Simulation summary

[rVV10] C12H10CuN12 in P-1, +0.75% biaxial strain in the (001) plane: volume = 11 Å³/atom; vs experiment: unstrained C12H10CuN12 (P-1): volume = 10.92 Å³/atom (293 K, diffraction)